InGaTe3 (space group Cc) by r²SCAN+rVV10 -> gap slope with pressure -28.9 meV/GPa, computed gap slope with log volume 0.80 eV, computed least direct gap slope with log volume -1.23 eV, hydrostatic bulk modulus 27.5 GPa
Rh3InSnS2 (space group R-3m) by r²SCAN -> gap slope with pressure -5.7 meV/GPa, computed gap slope with log volume 0.66 eV, computed least direct gap slope with log volume -0.90 eV, hydrostatic bulk modulus 117 GPa
C10H8Br2N2Pb (space group C2/c) by r²SCAN+rVV10 -> gap slope with pressure -245 meV/GPa, computed gap slope with log volume 2.69 eV, computed least direct gap slope with log volume 2.69 eV, hydrostatic bulk modulus 11.0 GPa
C4H8Cl2O2Sn (space group P21/c) by r²SCAN+rVV10 -> gap slope with pressure 56.4 meV/GPa, computed gap slope with log volume -0.68 eV, computed least direct gap slope with log volume -0.68 eV, hydrostatic bulk modulus 12.1 GPa
Tl3BSe3 (space group P21/m) by r²SCAN+rVV10 -> gap slope with pressure -209 meV/GPa, computed gap slope with log volume 4.58 eV, computed least direct gap slope with log volume 4.76 eV, hydrostatic bulk modulus 21.9 GPa
Nd2O3 (space group Ia-3) by r²SCAN (remark: 4f levels left out) -> gap slope with pressure 24.5 meV/GPa, computed gap slope with log volume -3.26 eV, computed least direct gap slope with log volume -3.42 eV, hydrostatic bulk modulus 133 GPa [measured: Nd2O3 (P-3m1): bulk modulus = 142 GPa (XRD under pressure)]
BaBe2(BO3)F3 (space group P6_3) by r²SCAN -> gap slope with pressure 83.3 meV/GPa, computed gap slope with log volume -4.59 eV, computed least direct gap slope with log volume -4.59 eV, hydrostatic bulk modulus 55.1 GPa
NiSeO3·2H2O (space group P2_1/c) by r²SCAN+U -> gap slope with pressure 37.2 meV/GPa, computed gap slope with log volume -1.96 eV, computed least direct gap slope with log volume -1.91 eV, log moment slope with log volume 0.00, hydrostatic bulk modulus 52.7 GPa
double perovskite Ba2TmNbO6 by r²SCAN (remark: 4f levels left out) -> gap slope with pressure 15.3 meV/GPa, computed gap slope with log volume -2.38 eV, computed least direct gap slope with log volume -2.38 eV, hydrostatic bulk modulus 155 GPa
Sr3CaSb2S (space group Immm) by r²SCAN+rVV10 -> gap slope with pressure -30.0 meV/GPa, computed gap slope with log volume 1.19 eV, computed least direct gap slope with log volume 1.01 eV, hydrostatic bulk modulus 39.5 GPa
MnCr2GeSe6 (space group R3) by r²SCAN -> gap slope with pressure 1.6 meV/GPa, computed gap slope with log volume -0.12 eV, log moment slope with log volume 0.49, hydrostatic bulk modulus 74.5 GPa
Sc2GeTe4 (space group C2/m) by r²SCAN+rVV10 -> gap slope with pressure -44.7 meV/GPa, computed gap slope with log volume 1.91 eV, computed least direct gap slope with log volume 1.80 eV, hydrostatic bulk modulus 42.8 GPa
Li6VCl8 (space group Fm-3m) by r²SCAN+U -> gap slope with pressure -5.1 meV/GPa, computed gap slope with log volume 0.16 eV, computed least direct gap slope with log volume 0.16 eV, log moment slope with log volume 0.00, hydrostatic bulk modulus 30.6 GPa
Cu3PSe2S2 (space group Pmn2_1) by r²SCAN -> gap slope with pressure 50.0 meV/GPa, computed gap slope with log volume -3.93 eV, computed least direct gap slope with log volume -3.93 eV, hydrostatic bulk modulus 78.6 GPa
Li6Be3(BO3)4 (space group P-1) by r²SCAN -> gap slope with pressure 77.9 meV/GPa, computed gap slope with log volume -7.12 eV, computed least direct gap slope with log volume -7.09 eV, hydrostatic bulk modulus 91.4 GPa
Mg2InMoO6 (space group P1) by r²SCAN+U -> gap slope with pressure -4.0 meV/GPa, computed gap slope with log volume 0.64 eV, computed least direct gap slope with log volume 0.87 eV, log moment slope with log volume 0.26, hydrostatic bulk modulus 162 GPa